Calculated properties

Ca₆Bi₃O (Cc, no. 9) was studied in r2SCAN+rVV10, where its theoretical electronic band gap equals 0.00 eV.
Tl₃Cd₂SnF₉ (P3̄m1, no. 164) was studied in HSE06 hybrid DFT, where its theoretical electronic band gap equals 3.18 eV.
MgVRh2 (Fm-3m) was studied in r2SCAN meta-GGA, where its theoretical electronic band gap equals 0.00 eV.
Within DFT (PBEsol), gallium(II) sulfide (Pnnm, no. 58) (remark: doubtful) is found to have a theoretical electronic band gap of 2.01 eV. Experimentally, GaS (P63/mmc) has a band gap of 2.55 eV (derivative of transmittance and reflectance spectra).